Simulation summary

GaAl2N3 (No. 139), +3% [100] uniaxial strain by GGA-PBEsol → wavenumber of the lowest-lying optical phonon at the Brillouin zone centre (negative if imaginary) 190.7 cm^-1, mean κ_lat (T = 300 K) 20.31 W m⁻¹ K⁻¹, basal-plane (⊥ c) lattice thermal conductivity at T = 300 K 22.83 W m⁻¹ K⁻¹, orientation-averaged phonon thermal conductivity at 300 K for isotopically pure material 20.40 W m⁻¹ K⁻¹
AgCuTi2 (P3m1) by GGA-PBEsol → wavenumber of the lowest-lying optical phonon at the Brillouin zone centre (negative if imaginary) 75.10 cm^-1
NiSi3P4 (No. 121), biaxial ε∥ = +1%, (001) plane by GGA-PBEsol → wavenumber of the lowest-lying optical phonon at the Brillouin zone centre (negative if imaginary) 129.9 cm^-1, mean κ_lat (T = 300 K) 35.27 W m⁻¹ K⁻¹, basal-plane (⊥ c) lattice thermal conductivity at T = 300 K 36.76 W m⁻¹ K⁻¹, lattice contribution to the c-axis thermal conductivity at 300 K 32.30 W m⁻¹ K⁻¹, orientation-averaged phonon thermal conductivity at 300 K for isotopically pure material 36.50 W m⁻¹ K⁻¹; vs experimental value: unstrained NiSi3P4 (I-42m): thermal conductivity 10 W/(m K) (polycrystal, 300 K, PPMS thermal transport option)
hexagonal tantalum diboride, [1-100], [0001] shear strain component = +3.6% by MACE-MPA-0 (machine-learned potential) → wavenumber of the lowest-lying optical phonon at the Brillouin zone centre (negative if imaginary) 340.1 cm^-1
rocksalt barium sulfide, biaxial ε∥ = +0.75%, (111) plane by GGA-PBEsol → wavenumber of the lowest-lying optical phonon at the Brillouin zone centre (negative if imaginary) 143.1 cm^-1, mean κ_lat (T = 300 K) 7.122 W m⁻¹ K⁻¹, basal-plane (⊥ c) lattice thermal conductivity at T = 300 K 7.096 W m⁻¹ K⁻¹, lattice contribution to the c-axis thermal conductivity at 300 K 7.172 W m⁻¹ K⁻¹, orientation-averaged phonon thermal conductivity at 300 K for isotopically pure material 7.156 W m⁻¹ K⁻¹
HfMoCP (No. 156) by GGA-PBEsol → wavenumber of the lowest-lying optical phonon at the Brillouin zone centre (negative if imaginary) 131.1 cm^-1, phonon-limited basal-plane resistivity at 300 K 36.64 μΩ cm, phonon-limited electrical resistivity ρc at 300 K 282.0 μΩ cm, total EPC strength λ 0.452, mean free path of electrons at 300 K 3.555 nm
MoAl2 (P6/mmm) by GGA-PBEsol → wavenumber of the lowest-lying optical phonon at the Brillouin zone centre (negative if imaginary) -56.90 cm^-1
SrAl4 (I4/mmm), on the lattice of SrGa4 by GGA-PBEsol → wavenumber of the lowest-lying optical phonon at the Brillouin zone centre (negative if imaginary) 27.92 cm^-1
zircon-type lutetium orthovanadate (No. 141) by PET-OMAD-S (machine-learned potential) → wavenumber of the lowest-lying optical phonon at the Brillouin zone centre (negative if imaginary) 89.00 cm^-1
Cu2YGaS4 (No. 82) by LDA → wavenumber of the lowest-lying optical phonon at the Brillouin zone centre (negative if imaginary) 58.83 cm^-1
alpha-lithium gallate by GGA-PBEsol → wavenumber of the lowest-lying optical phonon at the Brillouin zone centre (negative if imaginary) 218.0 cm^-1, mean clamped-ion dielectric constant 3.735, mean long-wavelength refractive index 1.933, Δn (ne − no) -0.156; vs experimental value: LiGaO2 (Pna21): electronic permittivity 2.9 (along b, spectroscopic ellipsometry), refractive index 1.7791 (single crystal, at 500 nm, greatest principal value)
NiAs-type nickel antimonide, at 10 GPa by GGA-PBEsol → wavenumber of the lowest-lying optical phonon at the Brillouin zone centre (negative if imaginary) 158.2 cm^-1, phonon-limited basal-plane resistivity at 300 K 6.282 μΩ cm, phonon-limited electrical resistivity ρc at 300 K 8.260 μΩ cm, total EPC strength λ 0.241, mean free path of electrons at 300 K 15.17 nm
Pt2CuAl (I-4m2) by GGA-PBEsol → wavenumber of the lowest-lying optical phonon at the Brillouin zone centre (negative if imaginary) 115.8 cm^-1
Pd2Cd3 (No. 164) by LDA → wavenumber of the lowest-lying optical phonon at the Brillouin zone centre (negative if imaginary) 90.21 cm^-1
γ-TiAl (P4/mmm), -3% biaxial strain in the (001) plane by GGA-PBEsol → wavenumber of the lowest-lying optical phonon at the Brillouin zone centre (negative if imaginary) 264.6 cm^-1
Fe3Ni3O8 (No. 44) by MACE-MPA-0 (machine-learned potential) → wavenumber of the lowest-lying optical phonon at the Brillouin zone centre (negative if imaginary) 139.7 cm^-1
Janus SnSSe (No. 156), biaxial ε∥ = +3%, (0001) plane by PBE+D3(BJ) → wavenumber of the lowest-lying optical phonon at the Brillouin zone centre (negative if imaginary) 141.2 cm^-1
CuPt-ordered In0.5Ga0.5Sb, biaxial ε∥ = -2.4%, (0001) plane by GGA-PBEsol → wavenumber of the lowest-lying optical phonon at the Brillouin zone centre (negative if imaginary) 32.15 cm^-1
antifluorite Li2Te (Fm-3m), at 3 GPa by GGA-PBEsol → wavenumber of the lowest-lying optical phonon at the Brillouin zone centre (negative if imaginary) 302.1 cm^-1, mean κ_lat (T = 300 K) 13.30 W m⁻¹ K⁻¹, orientation-averaged phonon thermal conductivity at 300 K for isotopically pure material 14.69 W m⁻¹ K⁻¹
Na3As-type sodium phosphide, biaxial ε∥ = +2%, (0001) plane by r²SCAN → wavenumber of the lowest-lying optical phonon at the Brillouin zone centre (negative if imaginary) 73.46 cm^-1
fluorite-type cobalt disilicide (No. 225), at 10 GPa by MACE-MPA-0 (machine-learned potential) → wavenumber of the lowest-lying optical phonon at the Brillouin zone centre (negative if imaginary) 341.4 cm^-1
YPt2Sn (Fm-3m) by PET-OMAD-S (machine-learned potential) → wavenumber of the lowest-lying optical phonon at the Brillouin zone centre (negative if imaginary) 35.74 cm^-1
CaCu5 (No. 191), at the lattice parameters of SrCu5 by GGA-PBEsol → wavenumber of the lowest-lying optical phonon at the Brillouin zone centre (negative if imaginary) 98.89 cm^-1
PtAgCu2 (No. 119) by EAM (force field) → wavenumber of the lowest-lying optical phonon at the Brillouin zone centre (negative if imaginary) 130.3 cm^-1